2H-SnS<sub>2</sub>, +1% biaxial strain in the (0001) plane by GW (G₀W₀@PBE) → theoretical E<sub>gap</sub> 1.85 eV [expt.: SnS2 (P-3m1): band gap 2.21 eV (single crystal, grown by chemical vapor transport)]
PbHgTe<sub>2</sub>, nanosheet by r2SCAN+rVV10 → theoretical E<sub>gap</sub> 0.73 eV
Ca<sub>3</sub>SiO (space group P6<sub>3</sub>/mmc), temperature: 300 by PET-OMat, anharmonic (SCPH), on a structure that the potential relaxed and DFT didn't → static ω<sub>min</sub> in the supercell (SCPH, ML potential, T = 300 K) -17 cm^-1, SCPH static frequency of the lowest cell-doubling phonon at 300 K with an MLIP 34 cm^-1, anharmonicity measure σ including zero-point motion at 300 K from SCPH with a machine-learned potential 0.25, dynamical stabilization temperature (SCPH, machine-learned potential) 740 K
CuCdSbSe4 (space group I-4) by an independent-particle absorption spectrum (r2SCAN+rVV10, shifted to HSE06's gap) → photovoltaic efficiency limit for an absorber thickness of 100 nm 23.8 %, birefringence (λ = 589 nm) 0.462, refractive index at 589 nm 2.56, theoretical optical absorption edge minus bandgap 0.02 eV
Zn2SSe (space group P3m1), -1.5% biaxial strain in the (0001) plane, other dimensions held by DFT-PBEsol → mean NN distance 2.326 angstrom, shortest Se nearest-neighbour distance 2.386 angstrom, longest Se–X distance (X = first-shell neighbor) 2.423 angstrom
BaAu<sub>2</sub>Se<sub>2</sub> (space group C2/m) by hybrid DFT (HSE06) → theoretical E<sub>gap</sub> 1.42 eV
Cs<sub>2</sub>MnVF<sub>6</sub> (space group P-6m2) by r2SCAN+U → largest site-resolved magnetic moment 4.26 Bohr magnetons, magnetization 0.00 T, energetic preference for ferromagnetism over the lowest-lying alternative ordering -23 meV per magnetic atom
Ga3NP2 (space group P3m1) by DFT-PBEsol → lowest zone-centre optic mode frequency (negative when imaginary) 69.97 cm^-1
PbSiO<sub>4</sub> (space group I4<sub>1</sub>md) by revPBE+D3 → theoretical E<sub>gap</sub> 0.53 eV
LaNiP (space group P-6m2) by DFT (r2SCAN) → density 6.60 g/cm³, energy relative to the most stable decomposition products 19 meV/atom, E<sub>coh</sub> per atom 5.25 eV atom⁻¹, N(E<sub>F</sub>) 0.44 per eV per atom
cubic SrMoO<sub>3</sub>, j: 0.25, double counting: following, kelvin: 600 by PBEsol+DMFT at 600 K with J = 0.25 eV → percentage of magnetic-ion-derived states at the poorer edge of the DMFT gap E<sub>g</sub>, reported as 0 if E<sub>g</sub> is zero or set by a wide band 0.0 %
rock-salt SiC (space group Fm-3m) by DFT (r2SCAN) (remark: doubtful) → ΔH<sub>f</sub> 0.47 eV atom⁻¹ [expt.: SiC (F-43m): formation enthalpy -73.1 kJ/mol, or -0.379 eV per atom (at 298 K)]
Ba<sub>2</sub>H<sub>3</sub>Cl (space group P-3m1) by hybrid DFT (HSE06) → theoretical smallest direct band-gap energy E<sub>g</sub>,dir 3.50 eV
Mg<sub>2</sub>SnS<sub>4</sub> (space group Cmmm) by DFT (r2SCAN) → net magnetic moment μ 0.00 μ_B/atom
rock-salt LiCl, at 2 GPa by HSE03 → theoretical E<sub>gap</sub> 7.96 eV [expt.: LiCl (NaCl structure, Fm-3m) at ambient pressure: band gap 9.5 eV (approximate value)]
Rb<sub>2</sub>ZrAs<sub>2</sub> (space group Ibam) by hybrid DFT (HSE06) → average volume per atom 37.4 A^3/atom
PbMgSe<sub>2</sub> (space group Pmn2<sub>1</sub>) by rev-vdW-DF2 → ΔH<sub>f</sub> -0.88 eV atom⁻¹
CaEr2O4 (space group Fd-3m) by DFT (r2SCAN) → ΔH<sub>f</sub> -3.71 eV atom⁻¹
Tl<sub>2</sub>CaO<sub>4</sub> (space group Cmcm) by DFT (r2SCAN) → net magnetic moment μ 0.00 μ_B/atom
rock-salt RbH (space group Fm-3m) by DFT-PBEsol → length of lattice vector a 5.927 angstrom, density 2.759 g/cm³, mean NN distance 2.963 angstrom, average distance between Rb and its 6 nearest neighbours 2.963 angstrom [expt.: a = 6.04 Å (NaCl type (B1)), density 2.6 g/cm³ (rock salt, direct determination)]
BePdF<sub>6</sub> (space group P-1) by DFT (r2SCAN) → theoretical smallest direct band-gap energy E<sub>g</sub>,dir 1.69 eV
SnSiO<sub>4</sub> (space group I4<sub>1</sub>md) by DFT-PBEsol → density 5.811 g/cm³, mean NN distance 1.813 angstrom, length of lattice vector a 6.381 angstrom, length of lattice vector c 5.917 angstrom, average distance between Sn and its 6 nearest neighbours 2.034 angstrom, average distance between Si and its 6 nearest neighbours 1.843 angstrom
Li<sub>3</sub>Ca<sub>3</sub>As<sub>2</sub>N (space group P31m) by DFT (r2SCAN) → net magnetic moment μ 0.00 μ_B/atom
BaPr<sub>2</sub>ZnS<sub>5</sub> (space group I4/mcm) by DFT (r2SCAN) → ΔH<sub>f</sub> -2.10 eV atom⁻¹